Simulation summary

Calculations on Ag4Co2NbTa [P-4m2] with HSE06 hybrid DFT yield a computed band gap of 0.00 eV.
Calculations on Ag5Cl6Li [C2/m] with HSE06 hybrid DFT yield a computed band gap of 2.70 eV.
Calculations on MoN2 [P-6m2] with DD-RSH-CAM yield a computed band gap of 1.17 eV.
Calculations on MgInAlS4 [Imma] with G0W0 with spin-orbit coupling yield a computed band gap of 3.09 eV.
Calculations on changchengite (BiIrS) (-3.6% uniaxial strain along [001], other dimensions held) with vdW-DF-cx yield a computed band gap of 0.85 eV.
Calculations on Hf3Si2 [P4/mbm] with r2SCAN meta-GGA yield a computed band gap of 0.00 eV.
Calculations on I3NiSc3 [P2_1/m] with HSE06 hybrid DFT yield a computed band gap of 0.00 eV.
With SCAN+rVV10, we obtain for BiInS3 [Cm] a computed band gap of 1.35 eV. In the lab, BiInS3 (Pnma) shows a band gap of 1.3 eV (film, 500 nm, optical absorption).
Calculations on FHfO4V [C2/m] with HSE06 hybrid DFT yield a computed band gap of 4.30 eV.
With HSE06 hybrid DFT, we obtain for C2H6CsF2Ga [C2/c] a computed band gap of 6.09 eV.
With HSE06 hybrid DFT, we obtain for CNbZr2 [Cmcm] (+2% biaxial strain in the (010) plane) a computed band gap of 0.00 eV.
With DD-r²SCANH, we obtain for B8 BaO a computed band gap of 4.54 eV. Measurements on BaO (Fm-3m) find a band gap of 3.95 eV.
With HSE06 hybrid DFT, we obtain for Rb3Mg2PaSe6 [C2/m] a computed band gap of 2.85 eV.
With HSE06 hybrid DFT, we obtain for ZrTaW2Si2 [Fmm2] a computed band gap of 0.00 eV.
With r2SCAN meta-GGA, we obtain for Ga4Mg2Y [C2/c] a computed band gap of 0.00 eV.
Calculations on Nb5Mo [C2/m] with HSE06 hybrid DFT yield a computed band gap of 0.00 eV.
Calculations on C26H28Cl2CuN4O8 [P-1] with HSE06 hybrid DFT yield a computed band gap of 3.51 eV.
With HSE06 hybrid DFT, we obtain for InRb2Se4Tl [I-4] a computed band gap of 1.63 eV.
With DD-r²SCANH with spin-orbit coupling, we obtain for BiS2 [C2/m] a computed band gap of 1.27 eV. In the lab, it shows an optical gap of 1.1 eV (at an unstated temperature, by UV-Vis-NIR spectroscopy).
Calculations on Cu3Fe4GdO12 [Im-3] with HSE06 hybrid DFT yield a computed band gap of 2.09 eV.
Calculations on Mo2Si4TaTi [Pmm2] (+3% uniaxial strain along [010], other dimensions held) with r2SCAN meta-GGA yield a computed band gap of 0.00 eV.
Calculations on PdPt2Te4 [C2/m] with HSE06 hybrid DFT yield a computed band gap of 0.00 eV.
Calculations on CuMn5S8 [F-43m] with HSE06 hybrid DFT yield a computed band gap of 0.00 eV.
With HSE06 hybrid DFT, we obtain for Cs4CoO4 [I-42m] a computed band gap of 3.29 eV.
Calculations on Al3Dy5O12 [Ia-3d] with HSE06 hybrid DFT (remark: 4f levels left out) yield a computed band gap of 5.45 eV.
Calculations on Bi2SSe2 [C2/m] (at 0.5 GPa) with CAM-B3LYP yield a computed band gap of 3.96 eV.
With r²SCAN+rVV10, we obtain for Na4CdO3 [P21/c] a computed band gap of 1.63 eV.
With HSE06 hybrid DFT, we obtain for Fe2GeI8 [C2/m] a computed band gap of 1.70 eV.
With r2SCAN meta-GGA, we obtain for Co3Hf2Si4 [Pbcn] a computed band gap of 0.00 eV.
With HSE06 hybrid DFT, we obtain for HfLaNbO6 [P-31c] a computed band gap of 5.39 eV.
Calculations on a sheet of CdCl2O2Pb2 [C2/m] (2 layers) with HSE06 hybrid DFT yield a computed band gap of 3.65 eV.
Calculations on Br5ILi2Te [Cm] (+1% uniaxial strain along [100]) with HSE06+D3 yield a computed band gap of 2.78 eV.